Crystal & Symmetry & Case & Method & Remark & Result & experiment \\
\hline
B1 ZnO & - & - & PBE & - & volume per atom 10.1 Å^3/atom & ZnO (P63mc): volume 11.80 Å³/atom (diffraction) \\
Ba₃HfRe₂O₉ & P4/mmm & - & r2SCAN & - & magnetic moment 0.33 Bohr magnetons per atom & - \\
CuPt-ordered In₀.₅Ga₀.₅P & R3m & - & LDA & - & orientationally averaged effective hole mass (harmonic average) 0.147 mₑ & - \\
Li4MoO5 & C2/c & - & PBEsol & - & volume per atom 10.1 Å^3/atom & Li4MoO5 (P-1): volume 8.91 Å³/atom (diffraction) \\
LaZnAsO & R-3m & - & HSE06 & - & calculated Eg (direct) 1.66 eV & LaZnAsO (tetragonal ZrCuSiAs-type, P4/nmm): band gap 1.5 eV (quoted from earlier work) \\
Al₂NbO₅F & C2/m & - & r²SCAN+D4 & - & density ρ 4.12 g/cm³; energy above the lowest-energy combination of other phases 65 meV atom⁻¹ & - \\
Na₂CuP & Cmcm & - & r2SCAN & - & electron density-of-states effective mass 0.441 mₑ; m*e along the lightest axis 0.116 mₑ; m*e along the heaviest axis 1.004 mₑ; energy of the next band above the CBM at the same k-point, relative to the CBM 0.21 eV; hole density-of-states effective mass 0.935 mₑ; smallest principal effective mass of holes 0.47 mₑ & - \\
Cs₂CaMgF₆ & R-3m & - & r²SCAN0 & - & calculated Eg (direct) 10.57 eV; density ρ 4.30 g/cm³; energy above the lowest-energy combination of other phases 2 meV atom⁻¹ & - \\
galena (PbS) & Fm-3m & - & vdW-DF2 & - & calculated Eg (direct) 0.843 eV & smallest direct gap 0.41 eV (rocksalt, 300 K, direct) \\
ZrW₃N₄ & Pm-3m & - & PBE & - & volume per atom 10.8 Å^3/atom & - \\
Li2SrSiO4 & P3121 & - & r2SCAN & - & density ρ 3.56 g/cm³; energy above the lowest-energy combination of other phases -20 meV atom⁻¹; cohesive energy 5.52 eV per atom & - \\
Ti₆WB₂ & Cmmm & - & r2SCAN & - & volume per atom 14.1 Å^3/atom & - \\
IrRhPt₂ & P3m1 & at the lattice parameters of IrRhAl₂ & LDA & - & N(E) within ~0.2 eV of EF 1.415 states/eV per atom; mean Fermi velocity ⟨vF⟩ 3.294 10⁵ m/s & - \\
PtAu7In2 & Cmmm & - & r2SCAN & - & magnetic moment 0.00 Bohr magnetons per atom & - \\
Ge & - & - & PBEsol & without LO-TO splitting & maximum zone-center phonon frequency (no LO-TO splitting) 286 cm^-1 & highest zone-centre phonon 301 cm⁻¹ (diamond type, Raman scattering) \\
HfSiO4 & P2 & - & PBEsol & - & static εr 6.1 & HfSiO4 (amorphous): static permittivity 11 \\